{"compound": "ordered Ga0.125Al0.875N", "space_group": "Pm, No. 6", "system": "neutral N monovacancy (site 1 of 8), 32-atom cell", "method": "DFT-PBEsol", "computed max. energy gap near EF [eV]": 2.893, "computed gap between the highest occupied and lowest unoccupied levels [eV]": 0.000}
{"compound": "wurtzite CdS", "space_group": "P63mc", "measured": "band gap = 2.41 eV (wurtzite, 300 K)", "method": "DFT (LDA)", "computed max. energy gap near EF [eV]": 0.865, "computed gap between the highest occupied and lowest unoccupied levels [eV]": 0.865}
{"compound": "tetragonal silver gallium sulfide", "system": "Ag-site Na, 1 in 8", "measured": "undoped AgGaS2 (I-42d): band gap = 2.6 eV", "method": "PBE+D3(BJ)", "computed max. energy gap near EF [eV]": 1.190, "computed gap between the highest occupied and lowest unoccupied levels [eV]": 1.190}
{"compound": "indium phosphide", "measured": "band gap = 1.35 eV (cubic (-43m))", "method": "DFT-PBEsol", "computed max. energy gap near EF [eV]": 0.567, "computed gap between the highest occupied and lowest unoccupied levels [eV]": 0.567}
{"compound": "ordered Cd0.5Hg0.5Te", "space_group": "P3m1, No. 156", "system": "neutral Cd monovacancy, 36-atom cell", "method": "DFT-r2SCAN", "computed max. energy gap near EF [eV]": 0.310, "computed gap between the highest occupied and lowest unoccupied levels [eV]": 0.000}
{"compound": "ordered Ge0.5Si0.5O2", "space_group": "Cmmm, No. 65", "system": "Ge-site Al, 1 in 4", "method": "DFT-PBE", "computed max. energy gap near EF [eV]": 3.103, "computed gap between the highest occupied and lowest unoccupied levels [eV]": 0.000}
{"compound": "HfGeZrTiO8", "space_group": "Pm, No. 6", "system": "O-site N (next to 1 Hf and 2 Ti), 12.5% N", "method": "LAK", "remark": "doubtful", "computed max. energy gap near EF [eV]": 1.433}
{"compound": "ordered Sn0.5Si2.5N4", "space_group": "Pm, No. 6", "method": "B3LYP", "computed max. energy gap near EF [eV]": 4.912, "computed gap between the highest occupied and lowest unoccupied levels [eV]": 4.912}
{"compound": "ordered Sn0.2Si0.8C", "space_group": "I-4, No. 82", "system": "neutral C monovacancy (next to 3 Si and 1 Sn), 30-atom cell", "method": "HSE06+D3(BJ)", "computed max. energy gap near EF [eV]": 1.342, "computed gap between the highest occupied and lowest unoccupied levels [eV]": 1.105}
{"compound": "ordered W0.5Mo0.5S2", "space_group": "Pmma, No. 51", "measured": "W0.5Mo0.5S2 (alloy, P63/mmc): band gap = 1.4 eV (photoluminescence at ambient conditions)", "method": "rev-vdW-DF2", "computed max. energy gap near EF [eV]": 0.842, "computed gap between the highest occupied and lowest unoccupied levels [eV]": 0.842}
{"compound": "cubic copper nitride", "system": "neutral N monovacancy, 32-atom cell", "measured": "undoped Cu3N (anti-ReO3, Pm-3m): optical gap = 1.92 eV (UV-vis absorption)", "method": "DFT-PBEsol", "computed max. energy gap near EF [eV]": 0.256, "computed gap between the highest occupied and lowest unoccupied levels [eV]": 0.000}
{"compound": "MgCdAl4O8", "space_group": "F-43m, No. 216", "system": "neutral O monovacancy (next to 3 Al and 1 Cd), 28-atom cell", "method": "HSE06@PBE", "computed max. energy gap near EF [eV]": 2.901, "computed gap between the highest occupied and lowest unoccupied levels [eV]": 2.901}
{"compound": "rutile GeO2", "space_group": "P42/mnm", "system": "neutral O interstitial, under -0.5% of biaxial strain in the (001) plane, 24-atom cell", "measured": "undoped GeO2 (rutile, P42/mnm): band gap = 4.68 eV", "method": "WC", "computed max. energy gap near EF [eV]": 1.646, "computed gap between the highest occupied and lowest unoccupied levels [eV]": 1.646}
{"compound": "MgZn2O3", "space_group": "P63mc, No. 186", "system": "neutral Zn monovacancy (site 1 of 2), 48-atom cell", "measured": "MgZn2O3 (alloy, P63mc): band gap = 3.99 eV (film, optical transmission)", "method": "B3LYP", "computed max. energy gap near EF [eV]": 2.199, "computed gap between the highest occupied and lowest unoccupied levels [eV]": 0.820, "total magnetic moment per cell [μ_B]": 2, "max. atomic spin moment ms [μ_B]": 0.486}
{"compound": "ordered Al0.5Ga0.5N", "space_group": "P3m1, No. 156", "system": "Al-site Si (site 3 of 3), 1 in 12", "method": "DFT-PBEsol", "computed max. energy gap near EF [eV]": 2.483, "computed gap between the highest occupied and lowest unoccupied levels [eV]": 0.000}
{"compound": "In2Ga2S3Se", "space_group": "P3m1, No. 156", "method": "DFT-HSE06", "computed max. energy gap near EF [eV]": 1.668, "computed gap between the highest occupied and lowest unoccupied levels [eV]": 1.668}
{"compound": "ordered Mg0.125Zn0.875O", "space_group": "P3m1, No. 156", "system": "Zn-site In (site 7 of 7), 1 in 21", "method": "DFT-PBE", "computed max. energy gap near EF [eV]": 0.693, "computed gap between the highest occupied and lowest unoccupied levels [eV]": 0.000}
{"compound": "HfZr2TiO8", "space_group": "I-4", "system": "neutral Hf-on-Zr antisite (8-fold site), 24-atom cell", "method": "DFT-r2SCAN", "computed max. energy gap near EF [eV]": 3.816, "computed gap between the highest occupied and lowest unoccupied levels [eV]": 3.816}
{"compound": "ordered Mg0.5Zn0.5Se", "space_group": "R-3m, No. 166", "system": "neutral Mg-on-Zn antisite, 28-atom cell", "method": "PBE0@PBE", "computed max. energy gap near EF [eV]": 2.035, "computed gap between the highest occupied and lowest unoccupied levels [eV]": 2.035}
{"compound": "aluminum thiophosphate", "space_group": "I222, No. 23", "system": "S-site I, 6.25% I", "method": "r²SCAN+D3(BJ)", "computed max. energy gap near EF [eV]": 1.272, "computed gap between the highest occupied and lowest unoccupied levels [eV]": 0.000}
{"compound": "Cu2PbGeS4", "space_group": "I-4, No. 82", "system": "Cu-site Pt (site 2 of 2), under -1.2% of biaxial strain in the (001) plane (on the ordered crystal's own axes), 25% Pt", "measured": "undoped Cu2PbGeS4 (phase not stated): band gap = 1.55 eV (trigonal)", "method": "DFT (LDA)", "computed max. energy gap near EF [eV]": 0.303, "computed gap between the highest occupied and lowest unoccupied levels [eV]": 0.000}
{"compound": "Ga2S2Te", "space_group": "I41md", "system": "Pb substituting for Ga, 1 in 12", "method": "DFT-r2SCAN", "computed max. energy gap near EF [eV]": 1.188, "computed gap between the highest occupied and lowest unoccupied levels [eV]": 0.360}
{"compound": "BaSr2MgGe2O8", "space_group": "P-3m1", "system": "P substituting for O (2-fold site), 1 in 16", "method": "r²SCANh", "computed max. energy gap near EF [eV]": 2.867, "computed gap between the highest occupied and lowest unoccupied levels [eV]": 0.000, "total magnetic moment per cell [μ_B]": 1, "max. atomic spin moment ms [μ_B]": 0.332}
{"compound": "θ-Al2O3", "space_group": "C2/m", "system": "Ge substituting for Al (4-fold site), 8.33% Ge", "measured": "undoped Al2O3 (θ, C2/m): band gap = 7.4 eV", "method": "DFT-PBE", "computed max. energy gap near EF [eV]": 2.382, "computed gap between the highest occupied and lowest unoccupied levels [eV]": 0.000}
{"compound": "ordered Hf0.5Zr0.5S2", "space_group": "P-3m1, No. 164", "method": "DFT (LDA)", "computed max. energy gap near EF [eV]": 0.560, "computed gap between the highest occupied and lowest unoccupied levels [eV]": 0.560}
{"compound": "GeSi2N4", "space_group": "Pm", "method": "DFT (LDA)", "computed max. energy gap near EF [eV]": 3.612, "computed gap between the highest occupied and lowest unoccupied levels [eV]": 3.612}
{"compound": "ordered Si0.875Ge0.125", "space_group": "P-43m, No. 215", "system": "neutral Ge monovacancy, 32-atom cell", "method": "MS2", "computed max. energy gap near EF [eV]": 0.355, "computed gap between the highest occupied and lowest unoccupied levels [eV]": 0.000}
{"compound": "HfSnGe2O8", "space_group": "C2, No. 5", "system": "neutral H at an interstitial site, 24-atom cell", "method": "DFT-r2SCAN", "computed max. energy gap near EF [eV]": 2.912, "computed gap between the highest occupied and lowest unoccupied levels [eV]": 0.000}
{"compound": "lithium thiogallate", "space_group": "R3m, No. 160", "system": "neutral interstitial Ga, 28-atom cell", "measured": "LiGaS2 (Pna21): optical gap = 4.02 eV (at 80 K, from a Tauc plot of absorption, on a single crystal)", "method": "MS2", "computed max. energy gap near EF [eV]": 1.618, "computed gap between the highest occupied and lowest unoccupied levels [eV]": 0.000}
{"compound": "ordered In0.625Sc0.375N", "space_group": "Cmm2, No. 35", "method": "DFT-HSE06", "computed max. energy gap near EF [eV]": 1.942, "computed gap between the highest occupied and lowest unoccupied levels [eV]": 1.942}
{"compound": "KNa2AsO4", "space_group": "I-42m, No. 121", "method": "DFT-r2SCAN", "computed max. energy gap near EF [eV]": 4.398, "computed gap between the highest occupied and lowest unoccupied levels [eV]": 4.398}
{"compound": "fergusonite lanthanum niobate", "system": "La-site Ba, 1 in 4", "measured": "undoped LaNbO4 (monoclinic fergusonite, C2/c): band gap = 4.35 eV (powder, UV-vis diffuse reflectance)", "method": "DFT-PBE", "computed max. energy gap near EF [eV]": 4.124, "computed gap between the highest occupied and lowest unoccupied levels [eV]": 0.000}